Calculated properties

NaH (space group F-43m, no. 216) by DFT-HSE06 -> calculated bandgap energy 4.6 eV
CuKO2 (space group Cmcm, no. 63) by DFT-HSE06 -> calculated bandgap energy 3.0 eV
antifluorite Rb2S (space group Fm-3m, no. 225) by GW (G₀W₀@PBE) -> calculated bandgap energy 3.6 eV
AuLiI4 (space group P21/c, no. 14) by DFT-HSE06 -> calculated bandgap energy 1.1 eV
Mn4NaP3 (space group P4/mmm, no. 123) by DFT-r2SCAN -> calculated bandgap energy 0.3 eV
Heusler SnPd2Lu by DFT (LDA) -> calculated bandgap energy 0.0 eV; vs measured: band gap 0 eV (BiF3 type, a metal, no gap)
ErTlP2Se6 (space group P21, no. 4) by r2SCAN+rVV10 (remark: 4f levels left out) -> calculated bandgap energy 1.7 eV; vs measured: band gap 2.13 eV (powder, diffuse reflectance)
HB3O5 (space group Pca21, no. 29) by DFT-r2SCAN -> calculated bandgap energy 8.5 eV
PdCl2 (space group C2/m, no. 12) by DFT-HSE06 -> calculated bandgap energy 2.2 eV
AlGaSb2 (space group P-4m2, no. 115), +1.5% biaxial strain in the (001) plane by PBE0 (remark: doubtful) -> calculated bandgap energy 1.5 eV
NaGeBr3 (space group R-3, no. 148) by DFT-HSE06 -> calculated bandgap energy 4.1 eV
AlGaTa2 (space group Cmmm, no. 65) by DFT-r2SCAN -> calculated bandgap energy 0.0 eV
SnBeS2 (space group P-4m2, no. 115), on the lattice of BeZnS2 by HSE03 -> calculated bandgap energy 0.0 eV
Al3HfScC4 (space group P63mc, no. 186) by DFT-r2SCAN -> calculated bandgap energy 0.0 eV
PbFCl-type CaBrF (space group P4/nmm), start: r²SCAN by GW (G₀W₀@r2SCAN) -> calculated bandgap energy 8.1 eV
SnMn2V (space group Ama2, no. 40) by DFT-PBE (remark: doubtful) -> calculated bandgap energy 0.0 eV
Zn2SSe (space group P3m1), -1.5% biaxial strain in the (0001) plane by DFT-PBEsol -> calculated bandgap energy 1.5 eV
FeGeSe2 (space group Pmn21, no. 31) by DFT-HSE06 -> calculated bandgap energy 1.1 eV
BiLaF6 (space group Pm, no. 6) by DFT-HSE06 -> calculated bandgap energy 6.5 eV
BaMg2Sb2 (space group P-3m1) by GW (G₀W₀@PBEsol) -> calculated bandgap energy 1.4 eV
Mg2CaCl6 (space group R-3, no. 148) by DD-RSH-CAM -> calculated bandgap energy 8.9 eV
MgZn2S3 (space group I-4m2) by HSE06@PBE -> calculated bandgap energy 3.7 eV
B4PN3 (space group P-43m, no. 215) by revPBE+D3(BJ) -> calculated bandgap energy 1.8 eV
SnAg3 (space group Pm-3m, no. 221) by DFT (LDA) -> calculated bandgap energy 0.0 eV; vs measured: SnAg3 (Pmmn): band gap 0 eV (a metal, no gap)
CsGe2I5 (space group Cmm2) by DFT-HSE06 -> calculated bandgap energy 1.4 eV
GaInN2 (space group P3m1, no. 156), -3% biaxial strain in the (0001) plane, other dimensions held by HSE06@PBE -> calculated bandgap energy 1.5 eV; vs measured: In0.5Ga0.5N (alloy, wurtzite, P63mc): band gap 1.75 eV (film, 295 K, optical absorption)
BaAl3Ge3 (space group Pm-3n) by DFT-r2SCAN -> calculated bandgap energy 0.0 eV
Bi2O2S (space group Pnnm) by DFT-HSE06 -> calculated bandgap energy 1.6 eV
GeSiO4 (space group I41/amd, no. 141) by DFT-HSE06 -> calculated bandgap energy 4.1 eV
Ba2KNPo (space group Pmc21, no. 26) by DFT-HSE06 -> calculated bandgap energy 0.9 eV
Ta2NaKO6 (space group Fm-3m, no. 225) by r2SCANh -> calculated bandgap energy 3.5 eV
Cr2SeCl2 (space group P-3m1) by r2SCAN+rVV10 -> calculated bandgap energy 0.0 eV